orthorhombic nickel monosilicide in #62 by WC → mean density of states in a window of roughly ±0.2 eV centred on EF 0.254 states/eV per atom
bcc potassium, at 2 GPa by DFT-LDA → mean density of states in a window of roughly ±0.2 eV centred on EF 0.689 states/eV per atom, mean Fermi velocity ⟨vF⟩ 8.039 10⁵ m/s, free-carrier plasma energy averaged over all directions 4.647 eV, orientationally averaged ρλ figure of merit 17.98 10⁻¹⁶ Ω m² [experiment: K (Im-3m) at ambient pressure: plasma energy 3.84 eV (300 K, extrapolated from infrared, Drude fit from infrared)]
tetragonal NbGeSb in #129 by PBE+SOC → mean density of states in a window of roughly ±0.2 eV centred on EF 0.250 states/eV per atom
SrAl2Ge2 in P-3m1, on the lattice of CaAl2Ge2 by RPBE → mean density of states in a window of roughly ±0.2 eV centred on EF 0.129 states/eV per atom
orthorhombic VTaN₂ in #44, using the VWN₂ cell parameters by DFT (PBEsol) (remark: doubtful) → mean density of states in a window of roughly ±0.2 eV centred on EF 0.092 states/eV per atom
TiN (titanium nitride), at 3 GPa by r2SCAN meta-GGA → mean density of states in a window of roughly ±0.2 eV centred on EF 0.404 states/eV per atom, mean Fermi velocity ⟨vF⟩ 7.348 10⁵ m/s, free-carrier plasma energy averaged over all directions 7.931 eV, orientationally averaged ρλ figure of merit 5.967 10⁻¹⁶ Ω m² [experiment: TiN (Fm-3m) at ambient pressure: plasma energy 7 eV]
cubic HfPd₂In in #225 by DFT-LDA → mean density of states in a window of roughly ±0.2 eV centred on EF 0.570 states/eV per atom, mean Fermi velocity ⟨vF⟩ 4.632 10⁵ m/s, G_VRH 40.84 GPa, Young's modulus (Voigt–Reuss–Hill average) 113.9 GPa, C11 199.5 GPa, C12 169.2 GPa
cubic SnSb (tin antimonide) in #221, using the BiSb cell parameters by DFT (PBE) → mean density of states in a window of roughly ±0.2 eV centred on EF 0.642 states/eV per atom, mean Fermi velocity ⟨vF⟩ 11.76 10⁵ m/s
cubic LuNi₂Sn in #225, using the LiNi₂Sn cell parameters by vdW-DF-cx → mean density of states in a window of roughly ±0.2 eV centred on EF 0.586 states/eV per atom, mean Fermi velocity ⟨vF⟩ 3.838 10⁵ m/s, highest spin moment of any atom 0.000 Bohr magnetons
Ti in Fm-3m by DFT (PBEsol) → mean density of states in a window of roughly ±0.2 eV centred on EF 1.635 states/eV per atom, mean Fermi velocity ⟨vF⟩ 3.605 10⁵ m/s, free-carrier plasma energy averaged over all directions 6.023 eV, orientationally averaged ρλ figure of merit 5.262 10⁻¹⁶ Ω m² [experiment: Ti (P63/mmc): plasma energy 2.52 eV (Drude fit by eye to infrared optical constants)]
AlB2-type zirconium diboride in #191, uniaxially strained by +1.6% along [112̄0], zero transverse strain by r2SCAN meta-GGA → mean density of states in a window of roughly ±0.2 eV centred on EF 0.097 states/eV per atom, free-carrier plasma energy averaged over all directions 4.406 eV, orientationally averaged ρλ figure of merit 23.85 10⁻¹⁶ Ω m², strain energy 4.639 meV/atom, σ_uniaxial (tensile > 0) 8.833 GPa
rocksalt scandium monoselenide in #225 by r2SCAN+rVV10 → mean density of states in a window of roughly ±0.2 eV centred on EF 0.596 states/eV per atom, mean Fermi velocity ⟨vF⟩ 6.721 10⁵ m/s